At the r2SCAN+rVV10 level, AgMg2InSe4 in Cm shows an entropy of lattice vibrations at 50 K of 59.2 J/(mol K), an entropy of lattice vibrations at 100 K of 130.4 J/(mol K), an entropy of lattice vibrations at 200 K of 238.4 J/(mol K), an entropy of lattice vibrations at 298 K of 311.2 J/(mol K), an entropy of lattice vibrations at 600 K of 446.4 J/(mol K) and an entropy of lattice vibrations at 1000 K of 547.2 J/(mol K).

At the DFT-r2SCAN level, elpasolite InNaCs2F6 shows an entropy of lattice vibrations at 50 K of 40 J/(mol K), an entropy of lattice vibrations at 100 K of 116 J/(mol K), an entropy of lattice vibrations at 200 K of 240 J/(mol K), an entropy of lattice vibrations at 298 K of 326 J/(mol K), an entropy of lattice vibrations at 600 K of 492 J/(mol K) and an entropy of lattice vibrations at 1000 K of 617 J/(mol K).

At the r2SCAN+rVV10 level, hexagonal cadmium(II) telluride (CdTe) shows an entropy of lattice vibrations at 50 K of 21.6 J/(mol K), an entropy of lattice vibrations at 100 K of 45.4 J/(mol K), an entropy of lattice vibrations at 200 K of 76.2 J/(mol K), an entropy of lattice vibrations at 298 K of 95.4 J/(mol K), an entropy of lattice vibrations at 600 K of 129.8 J/(mol K) and an entropy of lattice vibrations at 1000 K of 155.2 J/(mol K). As measured, CdTe (F-43m) has a standard entropy of 100 J/(mol K) (single crystal, 298 K).

According to r2SCAN+U, manganese(IV) oxide (MnO2) in P4_2/m, No. 84 has an entropy of lattice vibrations at 50 K of 1.5 J/(mol K), an entropy of lattice vibrations at 100 K of 6.0 J/(mol K), an entropy of lattice vibrations at 200 K of 21.9 J/(mol K), an entropy of lattice vibrations at 298 K of 39.0 J/(mol K), an entropy of lattice vibrations at 600 K of 81.3 J/(mol K) and an entropy of lattice vibrations at 1000 K of 117.0 J/(mol K). Experiment gives MnO2 (P42/mnm) a standard entropy of 53.1 J/(mol K) (298.15 K, evaluated compilation).

At the r2SCAN+rVV10 level, boron trisulfide (B2S3) in P2_1/c, No. 14 shows an entropy of lattice vibrations at 50 K of 14.5 J/(mol K), an entropy of lattice vibrations at 100 K of 37.0 J/(mol K), an entropy of lattice vibrations at 200 K of 75.0 J/(mol K), an entropy of lattice vibrations at 298 K of 106.0 J/(mol K), an entropy of lattice vibrations at 600 K of 176.0 J/(mol K) and an entropy of lattice vibrations at 1000 K of 234.5 J/(mol K). Measurements on B2S3 (phase not stated) find a standard entropy of 22 cal/(mol K) (298 K).

According to DFT-r2SCAN, B2 nickel monoaluminide (NiAl) in Pm-3m, No. 221 has an entropy of lattice vibrations at 50 K of 2.4 J/(mol K), an entropy of lattice vibrations at 100 K of 12.2 J/(mol K), an entropy of lattice vibrations at 200 K of 33.6 J/(mol K), an entropy of lattice vibrations at 298 K of 50.2 J/(mol K), an entropy of lattice vibrations at 600 K of 83.0 J/(mol K) and an entropy of lattice vibrations at 1000 K of 108.0 J/(mol K). When it is measured, the standard entropy is 54.1 J/(mol K) (cubic, 298 K).

According to DFT-r2SCAN, Zr6FeGa2 in P-62m has an entropy of lattice vibrations at 50 K of 33.3 J/(mol K), an entropy of lattice vibrations at 100 K of 114.3 J/(mol K), an entropy of lattice vibrations at 200 K of 243.0 J/(mol K), an entropy of lattice vibrations at 298 K of 326.7 J/(mol K), an entropy of lattice vibrations at 600 K of 480.6 J/(mol K) and an entropy of lattice vibrations at 1000 K of 594.0 J/(mol K).

At the DFT-r2SCAN level, AgCaAs in Pnma, No. 62 shows an entropy of lattice vibrations at 50 K of 15.9 J/(mol K), an entropy of lattice vibrations at 100 K of 45.3 J/(mol K), an entropy of lattice vibrations at 200 K of 89.1 J/(mol K), an entropy of lattice vibrations at 298 K of 117.3 J/(mol K), an entropy of lattice vibrations at 600 K of 168.6 J/(mol K) and an entropy of lattice vibrations at 1000 K of 206.4 J/(mol K).

At the DFT-r2SCAN level, GaCuAgF6 in C2/c, No. 15 shows an entropy of lattice vibrations at 50 K of 31.5 J/(mol K), an entropy of lattice vibrations at 100 K of 82.8 J/(mol K), an entropy of lattice vibrations at 200 K of 175.5 J/(mol K), an entropy of lattice vibrations at 298 K of 247.5 J/(mol K), an entropy of lattice vibrations at 600 K of 391.5 J/(mol K) and an entropy of lattice vibrations at 1000 K of 503.1 J/(mol K).

At the DFT-r2SCAN level, BiCsO2 in C2/c, No. 15 shows an entropy of lattice vibrations at 50 K of 30.8 J/(mol K), an entropy of lattice vibrations at 100 K of 64.4 J/(mol K), an entropy of lattice vibrations at 200 K of 111.6 J/(mol K), an entropy of lattice vibrations at 298 K of 144.8 J/(mol K), an entropy of lattice vibrations at 600 K of 210.0 J/(mol K) and an entropy of lattice vibrations at 1000 K of 259.6 J/(mol K).

At the DFT-r2SCAN level, Ni2SrSi in Pmmn, No. 59 shows an entropy of lattice vibrations at 50 K of 11.6 J/(mol K), an entropy of lattice vibrations at 100 K of 39.6 J/(mol K), an entropy of lattice vibrations at 200 K of 88.8 J/(mol K), an entropy of lattice vibrations at 298 K of 124.0 J/(mol K), an entropy of lattice vibrations at 600 K of 190.4 J/(mol K) and an entropy of lattice vibrations at 1000 K of 240.8 J/(mol K).

At the DFT-r2SCAN level, alpha-Hf2O(PO4)2 in C2/m shows an entropy of lattice vibrations at 50 K of 14 J/(mol K), an entropy of lattice vibrations at 100 K of 56 J/(mol K), an entropy of lattice vibrations at 200 K of 144 J/(mol K), an entropy of lattice vibrations at 298 K of 220 J/(mol K), an entropy of lattice vibrations at 600 K of 395 J/(mol K) and an entropy of lattice vibrations at 1000 K of 546 J/(mol K).